Simulation summary

DFT (PBEsol) run on Cd2SnZn2Te5 [Imm2] finished: volume = 33.3 A^3/atom
r2SCAN+rVV10 run on Sr2FeTaO6 [C2/m] finished: volume = 12.4 A^3/atom; vs experiment: Sr2FeTaO6 (P21/c): volume = 12.57 Å³/atom (diffraction)